Calculated properties

Ba$_{2}$BiNbO$_{6}$ [R$\bar{3}$, No. 148]
functional: HSE06 hybrid DFT
theoretical lowest direct bandgap: 3.18 eV
theoretical band gap including spin-orbit coupling: 2.74 eV
theoretical lowest direct energy gap with spin–orbit effects: 2.77 eV
observed: Ba2BiNbO6 (double perovskite, R-3): smallest direct gap 3.24 eV (film, UV-vis transmission and reflection), band gap 2.8 eV (film, 300 K, UV-vis-NIR absorption)

Sc$_{8}$GaC$_{4}$ [I4/m, No. 87]
functional: r2SCAN meta-GGA
main component V$_{zz}$ of the EFG tensor at Ga: 4.89 ×10²¹ V/m²
η of the EFG at Ga: 0.00
size of the Ga NMR quadrupolar coupling C$_{Q}$: 20.2 MHz
highest-frequency Ga NQR line: 10.1 MHz
main component V$_{zz}$ of the EFG tensor at C: 0.81 ×10²¹ V/m²
η of the EFG at C: 0.23

Hf2ZrNi4Bi2Sb2 [I-42m], electrons
functional: r2SCAN + spin-orbit coupling
remark: The undoped crystal's own electrons and holes change the coefficient by 10 μV/K or more up to 10¹⁸ per cm³ at 600 K and up to 10¹⁹ at 900 K, and the second set's often at heavier doping and lower temperature too. Those values hang on the gap, and on giving electrons and holes the same relaxation time. HSE06 gives these bands a gap of 0.61 eV
highest power factor normalised by the relaxation time at 300 K with a Seebeck coefficient of magnitude no less than 100 microvolts per K: 13 ×10¹⁰ W/(m K² s)

Ba$_{3}$Ag$_{9}$Au$_{2}$ [Immm, No. 71]
functional: r2SCAN meta-GGA
CIE L*: 82
colour parameter a*: -3
colour coordinate b*: 4
chroma C*: 5